{"compound": "CrPbF₄", "space_group": "I4/mcm", "method": "r2SCAN+U", "volume per atom [Å^3/atom]": 15.2}
{"compound": "IrNbMo₂", "space_group": "P4₂/mmc", "method": "r2SCAN", "volume per atom [Å^3/atom]": 15.9}
{"compound": "PdLaP", "space_group": "P-6m2", "method": "r2SCAN", "volume per atom [Å^3/atom]": 21.2}
{"compound": "Zr₆C₅N", "space_group": "C2/m", "method": "r2SCAN", "volume per atom [Å^3/atom]": 12.9}
{"compound": "AlZr₃S", "space_group": "Cmcm", "method": "PBEsol", "volume per atom [Å^3/atom]": 19.6}
{"compound": "AgTi₂", "space_group": "I4/mmm", "method": "OFR2", "volume per atom [Å^3/atom]": 16.8}
{"compound": "ZnCu₆", "space_group": "R-3", "method": "PET-MAD-S 1.6 (machine-learned potential)", "volume per atom [Å^3/atom]": 11.7}
{"compound": "Ga₂AsPO₆", "space_group": "R3m", "method": "MACE-MPA-0+D3(BJ) (machine-learned potential)", "volume per atom [Å^3/atom]": 13.0}
{"compound": "Zn₅Ag₄Nb", "space_group": "P4/mmm", "method": "r2SCAN", "volume per atom [Å^3/atom]": 15.6}
{"compound": "CoBTe₃", "space_group": "P2₁", "method": "r2SCAN+rVV10", "volume per atom [Å^3/atom]": 21.5}
{"compound": "B₂NSb", "space_group": "R3m", "method": "r2SCAN+rVV10", "volume per atom [Å^3/atom]": 12.2}
{"compound": "ZnSi2Te", "space_group": "R3m", "method": "r2SCAN+rVV10", "volume per atom [Å^3/atom]": 23.7}
{"compound": "Zn₅Sn₂Se₂Te₅", "space_group": "R3m", "method": "r2SCAN", "volume per atom [Å^3/atom]": 30.8}
{"compound": "Sc2TeS", "space_group": "R3m", "method": "r2SCAN", "volume per atom [Å^3/atom]": 21.2}
{"compound": "Al₃Ga₂Sb₅", "space_group": "R3m", "method": "r2SCAN", "volume per atom [Å^3/atom]": 29.2}
{"compound": "Sn₂AuSr", "space_group": "Cmcm", "method": "r2SCAN", "volume per atom [Å^3/atom]": 27.6}
{"compound": "Zn₂CoMn", "space_group": "I4/mmm", "system": "at 3 GPa", "method": "HISS", "volume per atom [Å^3/atom]": 13.5}
{"compound": "Ni10GaB3", "space_group": "Fm-3m", "method": "r2SCAN", "volume per atom [Å^3/atom]": 9.8}
{"compound": "CuRh₄", "space_group": "I4/m", "method": "r2SCAN", "volume per atom [Å^3/atom]": 13.3}
{"compound": "SrHI3O9", "space_group": "P21/c", "method": "HSE06", "volume per atom [Å^3/atom]": 15.5}
{"compound": "ScYB₂N₄", "space_group": "R-3m", "method": "r2SCAN", "volume per atom [Å^3/atom]": 12.9}
{"compound": "Ge₃Si₆C", "space_group": "R3m", "method": "r2SCAN", "volume per atom [Å^3/atom]": 18.9}
{"compound": "STe₂", "space_group": "Fmm2", "method": "rev-vdW-DF2", "volume per atom [Å^3/atom]": 30.5}
{"compound": "V2Sn3S6Se4", "space_group": "P3m1", "system": "+1% uniaxial strain along [11-20]", "method": "r2SCAN+D3(BJ)", "volume per atom [Å^3/atom]": 22.3}
{"compound": "GaZn₂RhSr", "space_group": "P4/mmm", "method": "r2SCAN", "volume per atom [Å^3/atom]": 21.9}
{"compound": "ZnY₂Ge₂", "space_group": "P4/mbm", "method": "r2SCAN", "volume per atom [Å^3/atom]": 21.2}
{"compound": "C₂₀H₁₄F₄O₄", "space_group": "P-1", "system": "at 0.5 GPa", "method": "rVV10", "volume per atom [Å^3/atom]": 9.5, "experimental value": "C20H14F4O4 (P-1) at ambient pressure: volume = 10.13 Å³/atom (203 K, diffraction)"}
{"compound": "Al₆AgNiPt₂", "space_group": "P3m1", "method": "MACE-MPA-0 (machine-learned potential)", "volume per atom [Å^3/atom]": 15.9}
{"compound": "Ag₂Mg₃Sc₄", "space_group": "C2/m", "method": "r2SCAN", "volume per atom [Å^3/atom]": 21.8}
{"compound": "Sc₃AsTe₃", "space_group": "P2₁/m", "method": "r2SCAN", "volume per atom [Å^3/atom]": 27.1}
{"compound": "CaLaMgTaO6", "space_group": "Pc", "method": "r2SCAN", "volume per atom [Å^3/atom]": 12.3}
{"compound": "SrAg2BiF8", "space_group": "P-1", "method": "r2SCAN", "volume per atom [Å^3/atom]": 15.1}